Calculated properties

L12 ScAl3 in Pm-3m by PBE -> mean atomic volume 17.3 Å³/atom
CsCl-type TiRu by r²SCAN -> mean atomic volume 14.4 Å³/atom; vs measured: volume = 14.42 Å³/atom (diffraction)
cristobalite-type BPO4 in I-4, +2% biaxial strain in the (100) plane by r²SCAN -> mean atomic volume 10.9 Å³/atom; vs measured: unstrained BPO4 (I-4): volume = 10.38 Å³/atom (diffraction)
Be3P2 in I-42d by r²SCAN -> mean atomic volume 13.2 Å³/atom
NbAs in P-6m2 by r²SCAN -> mean atomic volume 17.6 Å³/atom; vs measured: NbAs (I41md): volume = 17.39 Å³/atom (diffraction)
Na2HgO2 in I4/mmm by PET-MAD-S 1.6+D3(BJ) (machine-learned potential) -> mean atomic volume 14.9 Å³/atom; vs measured: volume = 15.49 Å³/atom (diffraction)
Ce4Ni3Pt in Pmm2 by r²SCAN -> mean atomic volume 21.7 Å³/atom
Pb2BiAuTe2S3 in Pmmn by r2SCAN+rVV10 -> mean atomic volume 26.5 Å³/atom; vs measured: volume = 26.33 Å³/atom (293 K, diffraction)